Within r2SCAN, RaSnF6 (space group R-3) is found to have a volume of 15.4 Å³/atom. Within r²SCAN+rVV10, LiTl(IO3)4 (space group P-1) is found to have a volume of 15.1 Å³/atom. Within r2SCAN, Cu$_{3}$NiSe$_{4}$ (copper nickel selenide) (space group P-43m, cubic) is found to have a volume of 19.9 Å³/atom. Within r2SCAN, K3BiZn2O6 (space group C2/m) is found to have a volume of 13.7 Å³/atom. Within r2SCAN, Sr$_{6}$V$_{5}$MoO$_{18}$ (strontium vanadium molybdenum oxide) (space group P-3m1, trigonal) is found to have a volume of 11.6 Å³/atom. intermetallic LaAl (space group Cmcm, orthorhombic) was studied in optB86b-vdW, where its volume equals 26.0 Å³/atom. La$_{3}$Ti$_{2}$Ge$_{4}$N$_{11}$ (space group P4bm, tetragonal) was studied in r2SCAN, where its volume equals 14.8 Å³/atom. Within PBEsol, MgSn$_{2}$S$_{2}$Se (space group I4mm, tetragonal) is found to have a volume of 23.2 Å³/atom. Within r2SCAN, intermetallic VNb$_{5}$Sn$_{2}$ (space group P-4m2, tetragonal) (ε$_{biax}$ = +1.6% in the (100) plane) is found to have a volume of 18.4 Å³/atom. Within AM05, intermetallic ScZrRuFe (space group F-43m, cubic) is found to have a volume of 15.6 Å³/atom. Within SevenNet-0 (machine-learned potential), intermetallic W$_{6}$CoPtNi$_{4}$ (space group Amm2, orthorhombic) (ε$_{biax}$ = -3% in the (100) plane) is found to have a volume of 13.6 Å³/atom. Al2SbAs (space group P-6m2) (3 + 3 superlattice) was studied in r2SCAN, where its volume equals 20.7 Å³/atom. Al3AsSb2 (space group I-4m2) was studied in r2SCAN, where its volume equals 27.2 Å³/atom. Within r2SCAN, YZrSi$_{2}$ (yttrium zirconium silicide) (space group Pmc2$_{1}$, orthorhombic) is found to have a volume of 19.5 Å³/atom. C$_{10}$H$_{18}$ (space group P2$_{1}$/c, monoclinic) (pressure: 1.5 GPa) was studied in rVV10, where its volume equals 6.6 Å³/atom. When C10H18 (P21/c) at ambient pressure is measured, the volume is 7.68 Å³/atom (100 K, diffraction). MgZn$_{4}$SeTe$_{4}$ (space group R3m, rhombohedral) (pressure: 2 GPa) was studied in PET-MAD-S 1.6 (machine-learned potential), where its volume equals 27.2 Å³/atom.